* Li2 Na1 O4 Ta1 in Pmn2_1: r²SCAN average volume per atom 12.5 Å^3/atom
* ordered ZnTe0.75S0.25 in P-43m: r2SCAN+rVV10 average volume per atom 25.8 Å^3/atom
* ordered Cs0.25Li0.75F in Pm-3m: GGA-PBEsol average volume per atom 16.6 Å^3/atom
* B4 ZnO, +3.6% biaxial strain in the (0001) plane: GGA-PBEsol average volume per atom 12.1 Å^3/atom; vs experiment: unstrained ZnO (P63mc): volume = 11.90 Å³/atom (293 K, diffraction)
* antifluorite K2PtCl6 in Fm-3m: WC average volume per atom 25.4 Å^3/atom; vs experiment: volume = 25.69 Å³/atom (293 K, diffraction)
* rhombohedral Al4C3 in R-3m, +1.5% uniaxial strain along [0001]: PET-OMat-S (machine-learned potential) average volume per atom 11.8 Å^3/atom; vs experiment: unstrained Al4C3 (R-3m): volume = 11.42 Å³/atom (diffraction)
* ScAlN2 in R-3m: GGA-PBEsol average volume per atom 9.8 Å^3/atom
* LiReCo3P12 in R-3: r²SCAN average volume per atom 14.2 Å^3/atom
* Cs2 F6 Pb1 in P6_3mc: r²SCAN average volume per atom 20.8 Å^3/atom
* Zr2BeB3 in Pmm2: r²SCAN average volume per atom 11.0 Å^3/atom
* Al1 Li1 Sn1 Te4 in I-4: r2SCAN+rVV10 average volume per atom 33.0 Å^3/atom
* lizardite-2H1 (Mg3Si2O5(OH)4): r2SCAN+rVV10 average volume per atom 9.8 Å^3/atom; vs experiment: volume = 9.90 Å³/atom (293 K, diffraction)
* Cs2 H4 Sr1 in I4/mmm: r²SCAN average volume per atom 26.2 Å^3/atom
* PbSnTa2S4 in P-3m1: GGA-PBE average volume per atom 21.8 Å^3/atom
* La1 Li1 O8 W2 in P1: r²SCAN average volume per atom 13.6 Å^3/atom
* Sr4SeS3 in Pm-3m: PET-OMAD-S (machine-learned potential) average volume per atom 27.4 Å^3/atom